First-principles data

HfAl3 (space group Fmmm) was studied in PBEsol, where its isotropically averaged linear thermal expansion coefficient (TEC) at 300 K equals 10.06 ppm/K, its mode-averaged Grüneisen parameter at T = 300 K equals 1.530, its isobaric heat capacity at 300 K equals 92.00 J/(mol K) and its standard entropy at 298.15 K equals 106.64 J/(mol K).

ordered Ta0.5Nb0.5 (space group Pm-3m) was studied in PBEsol, where its isotropically averaged linear thermal expansion coefficient (TEC) at 300 K equals 6.979 ppm/K, its mode-averaged Grüneisen parameter at T = 300 K equals 1.737, its isobaric heat capacity at 300 K equals 25.23 J/(mol K) and its standard entropy at 298.15 K equals 38.35 J/(mol K).

Within PBEsol, O3-NaRhO2 is found to have an isotropically averaged linear thermal expansion coefficient (TEC) at 300 K of 11.12 ppm/K, a mode-averaged Grüneisen parameter at T = 300 K of 1.373, an isobaric heat capacity at 300 K of 78.88 J/(mol K) and a standard entropy at 298.15 K of 70.52 J/(mol K).

rock-salt ScBi (space group Fm-3m) was studied in PET-OMAD-S (machine-learned potential), where its isotropically averaged linear thermal expansion coefficient (TEC) at 300 K equals 14.44 ppm/K, its mode-averaged Grüneisen parameter at T = 300 K equals 1.672, its isobaric heat capacity at 300 K equals 49.04 J/(mol K) and its standard entropy at 298.15 K equals 80.66 J/(mol K).

Within PBEsol, ordered TaAs0.5P0.5 (space group Pc) is found to have an isotropically averaged linear thermal expansion coefficient (TEC) at 300 K of 5.506 ppm/K, a mode-averaged Grüneisen parameter at T = 300 K of 1.468, an isobaric heat capacity at 300 K of 45.14 J/(mol K) and a standard entropy at 298.15 K of 54.62 J/(mol K).

When ZnTe (F-43m) is measured, the linear thermal expansion coefficient is 8.33 10⁻⁶/K (300 K, handbook value) and the heat capacity is 11.9 cal/(mol K). When ZnTe (sphalerite, F-43m) is measured, the linear thermal expansion coefficient is 8.19 10⁻⁶/K (300 K). When ZnTe (zincblende, F-43m) is measured, the linear thermal expansion coefficient is 8 10⁻⁶/K, the Grüneisen parameter is 0.07 (low-temperature limit, from thermal expansion) and the standard entropy is 77.8 J/(mol K) (298 K). wurtzite ZnTe was studied in PET-OMAD-S (machine-learned potential), where its isotropically averaged linear thermal expansion coefficient (TEC) at 300 K equals 10.16 ppm/K, its linear thermal expansion coefficient perpendicular to the c axis at 300 K equals 9.592 ppm/K, its linear thermal expansion coefficient parallel to the c axis at 300 K equals 11.29 ppm/K, its mode-averaged Grüneisen parameter at T = 300 K equals 1.025, its isobaric heat capacity at 300 K equals 48.52 J/(mol K) and its standard entropy at 298.15 K equals 82.30 J/(mol K).

When Au (Fm-3m) is measured, the linear thermal expansion coefficient is 14.2 10⁻⁶/K (annealed), the Grüneisen parameter is 2.91 (high-temperature harmonic limit, corrected to fixed volume, thermal expansion and bulk modulus), the heat capacity is 25.6 J/(mol K) (fcc) and the standard entropy is 11.32 cal/(mol K) (fcc). Within PBEsol, Au is found to have an isotropically averaged linear thermal expansion coefficient (TEC) at 300 K of 14.67 ppm/K, a mode-averaged Grüneisen parameter at T = 300 K of 3.193, an isobaric heat capacity at 300 K of 25.74 J/(mol K) and a standard entropy at 298.15 K of 48.15 J/(mol K).

Experiment gives Nb (Im-3m) a linear thermal expansion coefficient of 7.1 10⁻⁶/K (295 K), a Grüneisen parameter of 1.7, a heat capacity of 24.5 J/(mol K) (298 K) and a standard entropy of 36.401 J/(mol K) (bcc, 298 K). Nb (space group Im-3m) was studied in PBE, where its isotropically averaged linear thermal expansion coefficient (TEC) at 300 K equals 7.617 ppm/K, its mode-averaged Grüneisen parameter at T = 300 K equals 1.701, its isobaric heat capacity at 300 K equals 25.21 J/(mol K) and its standard entropy at 298.15 K equals 36.51 J/(mol K).

When KTaO3 (Pm-3m) at ambient pressure is measured, the linear thermal expansion coefficient is 6.8 10⁻⁶/K (single crystal) and the heat capacity is 100 J/(mol K) (powder, 303.15 K, differential scanning calorimetry). When KTaO3 (perovskite, Pm-3m) at ambient pressure is measured, the Grüneisen parameter is 1.3 (single crystal, 298 K). KTaO3 (space group Pm-3m) (P = 2 GPa) was studied in PBEsol, where its isotropically averaged linear thermal expansion coefficient (TEC) at 300 K equals 5.340 ppm/K, its mode-averaged Grüneisen parameter at T = 300 K equals 1.287, its isobaric heat capacity at 300 K equals 101.05 J/(mol K) and its standard entropy at 298.15 K equals 108.20 J/(mol K).

Experimentally, CdSe (P63mc) has a linear thermal expansion coefficient of 3.8 10⁻⁶/K (300 K) and a heat capacity of 11.8 cal/(mol K). Experimentally, CdSe (hexagonal, P63mc) has a standard entropy of 83.3 J/(mol K) (298 K). zinc-blende CdSe (space group F-43m) was studied in PET-OMAD-S (machine-learned potential), where its isotropically averaged linear thermal expansion coefficient (TEC) at 300 K equals 2.975 ppm/K, its mode-averaged Grüneisen parameter at T = 300 K equals 0.323, its isobaric heat capacity at 300 K equals 48.20 J/(mol K) and its standard entropy at 298.15 K equals 86.66 J/(mol K).

Within PBEsol, Mg8Pb3Ge (space group Pm-3m) is found to have an isotropically averaged linear thermal expansion coefficient (TEC) at 300 K of 18.14 ppm/K, a mode-averaged Grüneisen parameter at T = 300 K of 1.483, an isobaric heat capacity at 300 K of 290.3 J/(mol K) and a standard entropy at 298.15 K of 434.9 J/(mol K).

ordered Sn0.125Si0.875 (space group P-43m) was studied in PET-OMAD-S (machine-learned potential), where its isotropically averaged linear thermal expansion coefficient (TEC) at 300 K equals 2.459 ppm/K, its mode-averaged Grüneisen parameter at T = 300 K equals 0.366, its isobaric heat capacity at 300 K equals 20.82 J/(mol K) and its standard entropy at 298.15 K equals 23.34 J/(mol K).